Calculated properties

Compound & Space group & System & Theory & Result & measured \\
\hline
NaCl-type barium selenide (BaSe) & - & - & DFT (r2SCAN) & α$_{V}$/3 (300 K) 13.63 ppm/°C; heat-capacity-weighted average of the mode Grüneisen parameters at room temperature 1.435; isobaric heat capacity C$_{p}$ at room temperature 49.80 J/(mol K); absolute entropy at 298.15 K 91.16 J/(mol K) & standard entropy 91 J/(mol K) (cubic) \\
cooperite (platinum(II) sulfide) (PtS) & - & - & DFT-PBEsol & α$_{V}$/3 (300 K) 3.356 ppm/°C; heat-capacity-weighted average of the mode Grüneisen parameters at room temperature 0.714; isobaric heat capacity C$_{p}$ at room temperature 43.16 J/(mol K); absolute entropy at 298.15 K 56.32 J/(mol K) & heat capacity 43.4 J/(mol K) (cooperite (B17), 298 K), standard entropy 55.06 J/(mol K) (298 K) \\
VCr3 & Fm-3m & - & DFT-PBEsol & α$_{V}$/3 (300 K) 6.206 ppm/°C; heat-capacity-weighted average of the mode Grüneisen parameters at room temperature 1.530; isobaric heat capacity C$_{p}$ at room temperature 89.32 J/(mol K); absolute entropy at 298.15 K 86.84 J/(mol K) & - \\
cubic vanadium (V) & #229 & initial structure: BCC & DFT-PBEsol & α$_{V}$/3 (300 K) 8.063 ppm/°C; heat-capacity-weighted average of the mode Grüneisen parameters at room temperature 1.539; isobaric heat capacity C$_{p}$ at room temperature 24.59 J/(mol K); absolute entropy at 298.15 K 30.00 J/(mol K) & linear thermal expansion coefficient 8.3 10⁻⁶/K (bcc, 296 to 373 K), Grüneisen parameter 1.29 (at normal volume (V/V0 = 1)), heat capacity 24.9 J/(mol K) (300 K), standard entropy 28.9 J/(mol K) (298.15 K, evaluated compilation) \\
cubic PtSi$_{2}$ & #225 & - & PET-OMAD-S (machine-learned potential) & α$_{V}$/3 (300 K) 10.37 ppm/°C; heat-capacity-weighted average of the mode Grüneisen parameters at room temperature 2.015; isobaric heat capacity C$_{p}$ at room temperature 67.59 J/(mol K); absolute entropy at 298.15 K 80.61 J/(mol K) & - \\
cubic Mo$_{3}$Ir & #223 & - & PET-OMAD-S (machine-learned potential) & α$_{V}$/3 (300 K) 7.212 ppm/°C; heat-capacity-weighted average of the mode Grüneisen parameters at room temperature 2.326; isobaric heat capacity C$_{p}$ at room temperature 96.24 J/(mol K); absolute entropy at 298.15 K 139.44 J/(mol K) & - \\
AlB2-type scandium diboride (ScB2) & - & - & DFT (r2SCAN) & α$_{V}$/3 (300 K) 5.780 ppm/°C; heat-capacity-weighted average of the mode Grüneisen parameters at room temperature 1.268; isobaric heat capacity C$_{p}$ at room temperature 48.99 J/(mol K); absolute entropy at 298.15 K 33.45 J/(mol K) & linear thermal expansion coefficient 7.1 10⁻⁶/K (293 to 873 K, average over directions) \\
Sr & Im-3m & - & DFT-PBEsol & α$_{V}$/3 (300 K) 26.42 ppm/°C; heat-capacity-weighted average of the mode Grüneisen parameters at room temperature 1.229; isobaric heat capacity C$_{p}$ at room temperature 26.30 J/(mol K); absolute entropy at 298.15 K 54.80 J/(mol K) & Sr (Fm-3m): linear thermal expansion coefficient 23 10⁻⁶/K, Grüneisen parameter 0.93, standard entropy 54.4 J/(mol K) (298 K); Sr (fcc, Fm-3m): heat capacity 26.8 J/(mol K) (293 K) \\
SiC3 & P31m & - & DFT (r2SCAN) & α$_{V}$/3 (300 K) 1.949 ppm/°C; heat-capacity-weighted average of the mode Grüneisen parameters at room temperature 0.771; isobaric heat capacity C$_{p}$ at room temperature 43.36 J/(mol K); absolute entropy at 298.15 K 22.820 J/(mol K) & - \\
gamma-copper(I) iodide (CuI) & #216 & P = 2 GPa & DFT-PBEsol & α$_{V}$/3 (300 K) 8.947 ppm/°C; heat-capacity-weighted average of the mode Grüneisen parameters at room temperature 1.034; isobaric heat capacity C$_{p}$ at room temperature 48.70 J/(mol K); absolute entropy at 298.15 K 86.44 J/(mol K) & CuI (F-43m) at ambient pressure: linear thermal expansion coefficient 19.2 10⁻⁶/K, standard entropy 96.7 J/(mol K) (298 K); CuI (zincblende, F-43m) at ambient pressure: heat capacity 54 J/(mol K) \\
orthorhombic CuAl & #59 & - & DFT-PBEsol & α$_{V}$/3 (300 K) 16.03 ppm/°C; heat-capacity-weighted average of the mode Grüneisen parameters at room temperature 2.010; isobaric heat capacity C$_{p}$ at room temperature 47.26 J/(mol K); absolute entropy at 298.15 K 58.00 J/(mol K) & CuAl (body-centred orthorhombic): linear thermal expansion coefficient 11.9 10⁻⁶/K; CuAl (C2/m): heat capacity 48.2 J/(mol K) (298 K) \\
tetragonal ZrHfO$_{4}$ & #88 & - & DFT-PBEsol & α$_{V}$/3 (300 K) 10.59 ppm/°C; linear thermal expansion coefficient perpendicular to the c axis at room temperature 8.893 ppm/°C; α$_{c}$ at room temperature 13.98 ppm/°C; heat-capacity-weighted average of the mode Grüneisen parameters at room temperature 2.121; isobaric heat capacity C$_{p}$ at room temperature 116.22 J/(mol K); absolute entropy at 298.15 K 115.50 J/(mol K) & - \\